With r2SCAN meta-GGA, we obtain for La3Rh4Zn4 (Immm) an incompressibility of 100 GPa.
Calculations on galena (PbS) (Fm-3m) with optB86b-vdW yield an incompressibility of 58 GPa. Measurements on PbS (Fm-3m) find a bulk modulus of 58.6 GPa (295 K, Voigt-Reuss-Hill average of measured elastic constants).
With r2SCAN meta-GGA, we obtain for LaNi9In2 (P4/mbm) an incompressibility of 147 GPa.
With r2SCAN+rVV10, we obtain for TlBiP2Se6 (P21/c) an incompressibility of 26 GPa.